Crystal, Symmetry, System, Method, Remark, Result, experimental value
LuTl3, Pm-3m, on the lattice of LuIn3, WC, -, calculated electronic band gap 0.0 eV, -
rock-salt NaI, -, at 1.5 GPa, GW (G0W0 from PBE), -, calculated electronic band gap 5.8 eV, "NaI (rock salt, Fm-3m) at ambient pressure: band gap 5.9 eV (mostly low-temperature values)"
"WS2, doped with 10^20.61 cm⁻³ Nb, grown at 1100 °C with anion share 0.85", -, -, HSE06 defect energies with mass action, "in holes, at the solubility limit", log10 of the maximum achievable doping in cm⁻³ 20.69, -
SbCl3, "P6_3/m, no. 176", -, r²SCAN, -, density 3.21 g cm⁻³; E_compound − E_competing phases 143 meV/atom; energy of cohesion 2.51 eV per atom, "SbCl3 (Pnma): density 3.14 g/cm³ (from unit cell), cohesive energy 2.61 eV per atom (heats of formation)"
CsSiN2H, "Cmcm, no. 63", -, r²SCAN+rVV10, -, net magnetization 0.0 μB per atom, -
BeCO3, "P4_2/mbc, no. 135", -, DD-r²SCANH, -, calculated electronic band gap 10.7 eV, -
Si2B2O7, "C2, no. 5", -, r²SCAN, -, density 2.62 g cm⁻³; E_compound − E_competing phases 23 meV/atom; energy of cohesion 6.56 eV per atom, -
ZnSe, -, +1% biaxial strain in the (001) plane, HSE06@PBE, -, calculated electronic band gap 2.3 eV, "unstrained ZnSe (zincblende, F-43m): band gap 2.7 eV (298 K)"
stannite Cu2CdGeS4, -, -, r²SCAN, -, density 4.63 g cm⁻³; energy of cohesion 3.58 eV per atom, "Cu2CdGeS4 (orthorhombic, Pmn21): density 4.6 g/cm³ (calculated from X-ray cell)"
YScGaN3, "P3m1, no. 156", -2.25% biaxial strain in the (0001) plane, GW (G0W0 from PBE), -, calculated electronic band gap 1.4 eV, -
ordered GaSb0.5As0.5, "P4mm, no. 99", "two-dimensional crystal, 3 layers", PBE+D3(BJ), -, cleaving energy 0.8 J m-2, -
B33 ZrNi, -, -, GGA-PBEsol, -, mean atomic volume 16 Å^3/atom, volume 16.65 Å³/atom (diffraction)
bcc Ra, -, "(110) surface plane, 7.2 Å film", r²SCAN, -, E_surf 0.3 J m-2, -
K2Sn2O3, "R32, no. 155", -, "a learned potential, harmonic, on a structure that the potential relaxed and DFT didn't", -, "MLIP-predicted lowest ω_opt(Γ) (< 0 if imaginary) 36 cm⁻¹; highest Γ-point phonon frequency without LO-TO splitting (machine-learning potential) 728 cm⁻¹; lowest phonon frequency at cell-doubling wavevectors from a machine-learning potential (negative if imaginary) 17 cm⁻¹; most negative phonon frequency (MLIP, 0 if no imaginary modes) 0 cm⁻¹; maximum phonon frequency (machine-learning potential) 768 cm⁻¹; mean phonon frequency ⟨ω⟩ (MLIP) 222 cm⁻¹", -
AgAl, "P-3m1, no. 164", -, PET-OMAD-S (machine-learned potential), -, polycrystalline shear modulus in the Voigt-Reuss-Hill approximation 19.55 GPa; E_Hill 55.02 GPa; elastic modulus C11 133.3 GPa; elastic modulus C12 79.41 GPa; elastic modulus C13 77.51 GPa; elastic modulus C33 157.9 GPa, -
Ga2BP3, "P3m1, no. 156", -, MACE-MPA-0 (machine-learned potential), -, heat of formation -0.2 eV per atom, -